First-principles data

Ba2AgAuP2 (space group P-6m2)
functional: r²SCAN+rVV10
absorption of a small sphere in water (400 to 700 nm): 12 μm²/μm³
absorption of a small sphere in water (700 to 1350 nm): 1.7 μm²/μm³

4H-SiC (space group P6₃mc), defect pair of an oxygen interstitial defect and a hydrogen interstitial defect (Oᵢ–Hᵢ)
functional: r2SCAN meta-GGA
binding energy (positive if they attract) (H_i(+1) + O_i(0) → H_i–O_i(+1)): 1.94 eV
binding energy (positive if they attract) (H_i(-1) + O_i(0) → H_i–O_i(-1)): 0.69 eV

Nb₈CN₃ (space group P3̄m1), neutral carbon-on-nitrogen antisite (C_{N}) (site 2 of 2), 48-atom cell, from the pure elements
functional: r²SCAN+SOC
formation energy: 0.73 eV

Gd2Si2O7 (space group P21/c), at 300 K
functional: r2SCAN meta-GGA
frequency below which heat is carried in 100 nm grains (50%): 70 cm-1
frequency below which heat is carried in 100 nm grains (90%): 311 cm-1

SiO2 (space group C2221)
functional: r2SCAN meta-GGA
bulk over shear modulus: 0.72
longitudinal sound speed: 5.11 km/s
transverse sound speed: 3.56 km/s
mean sound speed: 3.87 km/s
Debye temperature: 469 K
minimum lattice thermal conductivity: 1.1 W/(m K)
expt.: SiO2 (C2/c): mean speed of sound = 5.042 km/s (measured elastic constants); SiO2 (amorphous): longitudinal speed of sound = 5968 m/s (293 K), transverse speed of sound = 3764 m/s (293 K), Debye temperature = 494 K (from elastic constants, Spectrosil fused silica, sound velocities)

La₂YRh₄As₃ (space group P4̄m2)
functional: r2SCAN meta-GGA
states at the Fermi level per eV per atom of its element (La 5d): 0.62
states at the Fermi level per eV per atom of its element (La 4f): 0.076
states at the Fermi level per eV per atom of its element (Y 4d): 0.54
states at the Fermi level per eV per atom of its element (Rh 4d): 0.54
states at the Fermi level per eV per atom of its element (As 4s): 0.016
states at the Fermi level per eV per atom of its element (As 4p): 0.23

BaCa2Ti2H14 (space group I4/mmm), electrons
functional: HSE06 with spin–orbit coupling
Seebeck coefficient at 900 K (doping 1e+18 per cm³): -628 μV/K
Seebeck coefficient at 900 K (doping 1e+19 per cm³): -431 μV/K
Seebeck coefficient at 900 K (doping 1e+20 per cm³): -239 μV/K
Seebeck coefficient at 900 K (doping 1e+21 per cm³): -85 μV/K

Sr₂Sc₂(B₂O₅)(BO₃)₂ (space group P1̄)
functional: GW (G0W0 from r²SCAN)
calculated least direct gap: 7.97 eV
quasiparticle weight at valence top: 0.79
quasiparticle weight at conduction bottom: 0.80
calculated band gap with spin-orbit coupling: 7.93 eV
calculated least direct gap with spin-orbit coupling: 7.97 eV

Sc2HfInC (space group P4/mmm), +0.5% uniaxial strain along [110]
functional: r2SCAN meta-GGA
lowest optical phonon at the zone centre (negative if imaginary): 121.7 cm⁻¹

MgCdGe₂As₄ (space group I4̄), nickel interstitial defect (Niᵢ)
functional: r²SCAN+rVV10, against HSE06's band edges
defect's donor level, below the conduction-band bottom: 0.87 eV
defect's deepest level, from the nearer band edge: 0.24 eV

LiBH₄ (space group Pnma)
functional: r2SCAN meta-GGA
mean Bader basin volume (Li): 3.6 Å³
mean Bader basin volume (B): 3.7 Å³
mean Bader basin volume (H): 10.8 Å³

YGG (Y₃Ga₅O₁₂), zirconium on the yttrium site (Zr_{Y})
functional: r²SCAN with HSE06 band edges
remark: further charges may be stable
zero phonon line (hole capture at charge 0): 4.49 eV
relaxation energy (hole capture at charge 0): 0.82 eV
mean phonon energy (hole capture at charge 0): 68 meV
lower bound on the Huang Rhys factor (hole capture at charge 0): 12.1
classical barrier to nonradiative capture (hole capture at charge 0): 4.11 eV
emission peak if radiative (hole capture at charge 0): 3.67 eV